Computed values

Task: estimate the r2SCAN+U result for Ba1 F6 In1 V1 [P3m1].
Answer: root-mean-square displacement of Ba along one axis at 298 K 0.120 angstrom, root-mean-square displacement of In along one axis at 298 K 0.168 angstrom, root-mean-square displacement of V along one axis at 298 K 0.098 angstrom and root-mean-square displacement of F along one axis at 298 K 0.145 angstrom

Q: What does r2SCAN give for Al on Si's site next to S on O's site in alpha-quartz SiO2 [P3221] (remark: Al_Si–S_O(+3) may not be converged)?
A: The trap level E_t − E_v (3+/2+) is -0.62 eV.

Q: What does r2SCAN give for Cu2 La2 Sn1 [Cmmm]?
A: The resistivity–mean free path product along the worst axis is 23.7 ×10⁻¹⁶ Ω m².

Task: estimate the r2SCAN result for Au6 Ga3 Sr2 [R-3c].
Answer: reflectivity for light of wavelength 450 nm 56 %, reflectivity for light of wavelength 550 nm 61 %, reflectivity for light of wavelength 633 nm 64 % and reflectivity for light of wavelength 650 nm 63 %

Task: estimate the HSE06 result for Co1 Cu1 Ga2 [I-4m2].
Answer: softest optical mode frequency at q = 0 (negative if unstable) 108.6 1/cm

Q: What does r2SCAN give for Ac1 H6 Mn2 [P6/mmm]?
A: The heat of formation is -0.38 eV/atom.

Task: estimate the the study of a defect (r2SCAN, against HSE06's band edges) result for interstitial Zn in Cu2HgSiTeS3 [Cm].
Answer: defect formation energy at mid-gap under the most favorable growth conditions 1.94 eV and interstitial E_f at E_F = E_g/2 (elemental chemical potential) 0.84 eV

Q: What does r2SCAN give for As4 Ge1 Sn1 Zn2 [I-4]?
A: The largest longitudinal component of the piezoelectric stress tensor in any direction is 0.13 C m⁻², the longitudinal piezoelectric d constant maximised over direction is 1.2 pC/N, the max. shear d coefficient is 2.8 pC/N, the magnitude of the hydrostatic piezoelectric coefficient d_h is 0.0 pC/N, the largest longitudinal piezoelectric voltage constant is 9.0 mV m/N and the max. coupling kt² is 0.1 %.

Task: estimate the r2SCAN+rVV10 with HSE06 band edges result for CdI2/Cu2WS4 bilayer.
Answer: band offset CBM(CdI2) − CBM(Cu2WS4) 0.325 eV

Task: estimate the r2SCAN result for As4 Hf2 Pd4 Zr1 [Pm].
Answer: bulk modulus K 136 GPa

Task: estimate the HSE06 + spin-orbit coupling result for CB electrons in Si1 Te4 Zn2 [I-42m].
Answer: thermoelectric power (TEP) at 600 K with doping of 1e+18 per cubic centimetre -521 uV/K, thermoelectric power (TEP) at 600 K with doping of 1e+19 per cubic centimetre -326 uV/K, thermoelectric power (TEP) at 600 K with doping of 1e+20 per cubic centimetre -156 uV/K and thermoelectric power (TEP) at 600 K with doping of 1e+21 per cubic centimetre -77 uV/K

Task: estimate the r2SCAN + spin-orbit coupling result for Co4 Ir5 Ta4 [I4/m].
Answer: magnetization due to electron spin 0.39 T

Q: What does PBE0 give for orthorhombic I [Cmce]?
A: The atomic volume is 49.0 Å³ per atom.
In experiments on it, the volume is 42.63 Å³/atom (diffraction).

Task: estimate the r2SCAN with HSE06 band edges result for H at an interstitial site in Ru1 S1 Sb1 [P21/c].
Answer: zero-phonon transition energy for hole capture by the q = 0 defect 1.23 eV, E_rel (h⁺ capture at q = 0) 0.24 eV, average phonon energy for hole capture in charge state 0 46 meV, lower-bound estimate of the Huang–Rhys parameter S for hole trapping in charge state 0 5.2, classical nonradiative hole-trapping barrier (defect charge 0 before capture) 1.04 eV and emission maximum assuming radiative hole capture by a center of charge 0 0.99 eV

Task: estimate the r2SCAN result for Au1 Ge1 Sc2 [P21/m].
Answer: DOS(E_F) 0.68 per eV per atom

Task: estimate the r2SCAN result for C4 Ta1 Ti4 [I4/m].
Answer: interband ε_2 averaged over 800–2500 nm 23

Q: What does BEEF-vdW give for spinel cadmium aluminum oxide (+4.5% shear strain between [110] and [001])?
A: The ΔE vs. the undeformed cell is 7.042 meV atom⁻¹ and the shear stress τ is 4.578 GPa.

Task: estimate the r2SCAN result for Ga2 S3 Se1 Zn1 [Cm].
Answer: softest optical mode frequency at q = 0 (negative if unstable) 96.78 1/cm, relative permittivity ε_r (electronic contribution, averaged over directions) 5.834 and static refractive index n(0) averaged over directions 2.415

Q: What does r2SCAN+rVV10 give for C11H17CoNO7S2 [C2/c]?
A: The electron effective mass m_e* along the b direction is 43 m₀.

Task: estimate the r2SCAN+rVV10 result for As4 Cd2 Sn1 [Pnma].
Answer: distance to the convex hull 15 meV atom⁻¹, E_coh per atom 2.77 eV/atom, density 5.92 g cm⁻³ and energy of formation including the spin-orbit interaction -0.144 eV/atom

Q: What does r2SCAN give for Al1 Mg2 Zn1 [P1]?
A: The heat of formation is -0.04 eV/atom.

Task: estimate the r2SCAN+rVV10 result for amorphous Sb–Te (32 at.% Sb and 68 at.% Te) (remark: a learned potential made the glass).
Answer: high-frequency relative permittivity (ε_∞) 22.6 and static relative permittivity 65.3

Task: estimate the r2SCAN result for NbMn2B4 [Immm].
Answer: rigidity modulus 212 GPa, elastic modulus (E) 497 GPa, Poisson's coefficient ν 0.17, density 6.58 g cm⁻³, bulk modulus (K) 253 GPa and universal anisotropy index A^U 0.08

Task: estimate the r2SCAN result for the 57Fe Mössbauer effect in arsenopyrite (iron arsenide sulfide).
Answer: chemical isomer shift of Fe relative to metallic α-iron 0.20 mm/s, nuclear quadrupole splitting of Fe -0.98 mm/s, electric field gradient V_zz at Fe -5.84 ×10²¹ V/m² and η_Q(Fe) 0.26

Q: What does PBEsol give for Ni1 Te4 Y5 [I4/m] (on the lattice of Y5NiSe4)?
A: The avg. NN distance r_NN is 2.710 angstrom and the average distance from the Te site to its 6 nearest neighbors is 2.905 angstrom.

Task: estimate the Boltzmann equation in r2SCAN result for Tl2In2Ga2Te9 [P-4] (temperature: 300).
Answer: mean relative phonon linewidth at 300 K (BTE, r2SCAN) 8.91 %

Q: What does HSE06+D3 give for orthorhombic La-4310 [Cmce]?
A: The cell parameter a is 5.353 angstrom, the b-axis lattice constant is 27.558 angstrom and the lattice parameter c is 5.449 angstrom.
In experiments on it, a = 5.413, b = 27.96, c = 5.462 Å (diffraction, on the paper's own axes).

Q: What does r2SCAN+U+rVV10 give for K2WOCl5 [I4mm]?
A: The Néel point is 7.2 K, the magnetic transition temperature (MFA) is 18 K, the Weiss temperature θ_W is -18 K, the width of the magnon spectrum is 9.2 meV and the max. magnon speed is 6.8 km s⁻¹.

Q: What does r2SCAN give for Au2 Ca1 Sr1 [Amm2]?
A: The Au 5d orbital occupancy per atom is 9.9 and the occupied Au 5d band centre relative to E_F is -4.77 eV.

Task: estimate the r2SCAN+rVV10 result for C4H10CuN2O4 [C2/m].
Answer: ratio of bulk to shear moduli (K/G) 3.00, longitudinal wave speed c_L 4.65 km s⁻¹, sound velocity v_T (shear mode) 2.23 km s⁻¹, v_m 2.51 km s⁻¹, Θ_D 371 K and κ_min 1.2 W/m-K

Task: estimate the PBEsol result for Ga1 In1 Mn2 Ni12 [I4/mmm].
Answer: total magnetic moment per atom 0.61 μ_B/atom

Task: estimate the r2SCAN result for B1 Bi1 Pd4 [C2/c].
Answer: mean Bader effective charge Q_B of Pd -0.19 e, mean Bader effective charge Q_B of B 0.26 e and mean Bader effective charge Q_B of Bi 0.49 e